Computed values

Q: What does r2SCAN give for hexagonal GeLi4Mg (space group P6/mmm, no. 191)?
A: The bulk modulus is 33 GPa.

Task: estimate the r2SCAN result for tetragonal GaNiV2 (space group P4/mmm, no. 123).
Answer: normalized volume derivative of the magnetic moment, (V/M)(dM/dV) 3.83 and inverse volume compressibility 155 GPa

Task: estimate the r2SCAN result for the (331) surface of Co7NiSi16 (space group Fm-3m) (no spin).
Answer: surface energy 1.89 J/m2

Task: estimate the PBEsol result for tetragonal AgAuZr2 (space group P4/mmm, no. 123) (remark: without LO-TO splitting).
Answer: highest optical phonon frequency at Γ 170 cm⁻¹

Q: What does r²SCAN+rVV10 with HSE06 band edges give for Cs vacancy in Cs3Pr2PmS6 (space group C2/m) (site 4g at 0 0.33 0) (remark: further charges may be stable)?
A: The zero-phonon transition energy for electron capture by the q = 0 defect is 2.59 eV, the Franck-Condon shift d_FC for capture of an electron by a center of charge 0 is 0.47 eV, the mean phonon energy ħω for electron capture at q = 0 is 23 meV, the lower bound to the Huang-Rhys S factor for electron capture at a centre in charge state 0 is 20.5, the classical NMP barrier (e⁻ capture, initial charge state 0) is 2.38 eV and the luminescence peak if a centre of charge 0 captures an electron radiatively is 2.12 eV.

Q: What does r²SCAN+rVV10 give for AgIn2SbTe2 (space group Cmc21) (at 300 K)?
A: The 50% quantile of the κ_L-weighted phonon frequency distribution is 19 cm⁻¹ and the 90% quantile of the κ_L-weighted phonon frequency distribution is 57 cm⁻¹.

Task: estimate the PBEsol with the coupling to phonons result for V6RhCu (space group Pm-3).
Answer: Sommerfeld coefficient 24.26 mJ/(mol K²)

Q: What does r²SCAN with HSE06 band edges give for N_S in tetragonal PtS (space group P4_2/mmc, no. 131)?
A: The transition level ε(1+/0) measured from the VBM is 0.14 eV, the donor ionization energy (1+/0) is 1.51 eV, the acceptor ionization energy (0/1-) is 0.57 eV and the transition level ε(0/1-) measured down from the CBM is 1.08 eV.

Q: What does r2SCAN give for monoclinic Hf2In2Ti3 (space group C2/m, no. 12)?
A: The single-crystal elastic constant C44 is 65.8 GPa, the single-crystal elastic constant C55 is 50.6 GPa, the single-crystal elastic constant C66 is 72.6 GPa, the single-crystal elastic constant C15 is 15.8 GPa, the single-crystal elastic constant C25 is -8.8 GPa and the single-crystal elastic constant C35 is -16.9 GPa.

Q: What does PBEsol+SOC give for monoclinic S4V3 (space group C2/m, no. 12) (remark: not the ground state)?
A: The density of states within about 0.2 eV of the Fermi energy is 0.538 states/eV per atom, the largest atomic spin magnetic moment is 1.464 μB and the maximum magnitude of the site-projected orbital moment is 0.019 μB.

Q: What does r2SCAN give for rhombohedral Ca6Cr2HN6 (space group R-3, no. 148)?
A: The energy separation to the next valence band of the same spin is 0.00 eV.

Task: estimate the r²SCAN+U result for triclinic CrO7P2 (space group P-1, no. 2).
Answer: energy separation to the next valence band of the same spin 0.00 eV

Q: What does r2SCAN give for Bi4Si3O12 (space group I-43d) (at 300 K)?
A: The 50% quantile of the κ_L-weighted phonon frequency distribution is 32 cm⁻¹ and the 90% quantile of the κ_L-weighted phonon frequency distribution is 108 cm⁻¹.

Q: What does r²SCAN+rVV10 give for C13H15FN2O2 (space group C2/c)?
A: The electron effective mass m* is 5.20 m_0.

Q: What does HSE06+SOC give for the ZnSe0.125S0.875–ZnS heterointerface, strained to Zn0.9375Cd0.0625S (110)?
A: The conduction-band offset (second layer minus the first layer) is 0.003 eV, the valence-band offset (first layer minus the second layer) is 0.145 eV, the calculated energy gap of the first layer is 3.178 eV and the calculated energy gap of the second layer is 3.326 eV.

Task: estimate the r2SCAN result for hexagonal B6C3Ce2Sc (space group P6/mmm, no. 191).
Answer: formation energy from the elements -0.66 eV atom⁻¹

Task: estimate the r2SCAN result for tetragonal Ge4La2Pt3Ti (space group P-4m2, no. 115).
Answer: 5d orbital population per Pt atom (occupied states) 8.9, occupied Pt 5d band center relative to the Fermi level -3.83 eV, 4s orbital population per Ge atom (occupied states) 1.4, occupied Ge 4s band center relative to the Fermi level -8.91 eV, 4p orbital population per Ge atom (occupied states) 2.9 and occupied Ge 4p band center relative to the Fermi level -3.31 eV

Q: What does HSE06 give for orthorhombic BiF7Zn (space group Pmma, no. 51)?
A: The calculated lowest direct bandgap is 3.40 eV and the calculated E_g (with SOC) is 3.24 eV.

Q: What does r2SCAN give for Pd14AgTe (space group Amm2)?
A: The magnetisation μ_0M is 0.11 T and the spin polarization at E_F is -29 %.

Q: What does r2SCAN give for tetragonal Bi2FePdTi2 (space group I-42d, no. 122)?
A: The formation energy from the elements is -0.25 eV atom⁻¹.

Q: What does HISS+SOC give for Sr4SeTe2S (space group Cmmm)?
A: The hole effective mass (harmonic mean over directions) is 0.370 m_0, the Voigt–Reuss–Hill shear modulus is 26.52 GPa, the Hill-averaged Young's modulus is 65.37 GPa, the highest Γ-point phonon frequency of the simulation cell is 177.8 cm⁻¹, the E_mix (ref. Sr4SeTe3 and Sr4SeS3, both Cmmm) is 60.59 meV per atom and the polycrystalline Poisson's ratio ν (Hill average) is 0.232.

Q: What does PBEsol give for Sn_Ge in tetragonal FeGeY (space group I4/mmm, no. 139) (1 in 10)?
A: The density of states within about 0.4 eV of the Fermi energy is 0.706 states/eV per atom, the spin polarisation in the vicinity of the Fermi level is -16.93 %, the M_tot per cell is 2.378 μB and the largest atomic spin magnetic moment is 0.407 μB.

Q: What does r2SCAN give for Ca5AuIn4 (space group P4/mmm)?
A: The D(E_F) with spin-orbit interaction is 0.43 per eV per atom.

In the lab, CuGaS2 (I-42d) shows a volume of 18.72 Å³/atom (diffraction).
Task: estimate the AM05 result for chalcopyrite CuGaS2.
Answer: volume 18.4 Å3/atom

Q: What does r2SCAN give for monoclinic Ac3O10Tc2 (space group C2/m, no. 12)?
A: The electron effective mass m* is 3.00 m_0.

In the lab, InNSc3 (Pm-3m) shows a = 4.45 Å (powder).
Q: What does r2SCAN give for antiperovskite InNSc3?
A: The lattice parameter a is 4.463 Å, the ρ is 4.924 g/cc, the ⟨d_NN⟩ is 2.417 Å, the shortest Sc–X distance (X in the first shell) is 2.232 Å and the longest Sc bond length in the first coordination shell is 2.232 Å.

Q: What does LDA give for cubic F6InSr (space group Fm-3m, no. 225) (on the lattice of CaInF6) (remark: without LO-TO splitting)?
A: The highest optical phonon frequency at Γ is 617 cm⁻¹.

Q: What does r2SCAN give for tetragonal In2RhZr (space group I4/mmm, no. 139)?
A: The reflectance (λ = 450 nm) is 56 %, the reflectance (λ = 550 nm) is 57 %, the reflectance (λ = 633 nm) is 59 % and the reflectance (λ = 650 nm) is 60 %.

Task: estimate the HSE06 result for monoclinic S3W2 (space group P2_1/m, no. 11) (+1% biaxial strain in the (001) plane).
Answer: calculated energy band gap 0.00 eV

Q: What does PET-OMat-S (machine-learned potential) give for tetragonal LaMnNSi (space group P4/nmm, no. 129) (-2.4% uniaxial strain along [001])?
A: The volume is 15.6 Å3/atom.

When Br2Pb (Pnma) is measured, the formation enthalpy is -279 kJ/mol, or -0.963 eV per atom.
Q: What does HSE06+D3 give for cotunnite-type Br2Pb (space group Pnma, no. 62)?
A: The formation energy from the elements is -0.99 eV atom⁻¹.

Task: estimate the r2SCAN result for tetragonal CoNiSi4 (space group P4/mmm, no. 123).
Answer: critical temperature for superconductivity with Coulomb parameter μ* = 0.10 0.00 K and critical temperature for superconductivity with Coulomb parameter μ* = 0.16 0.00 K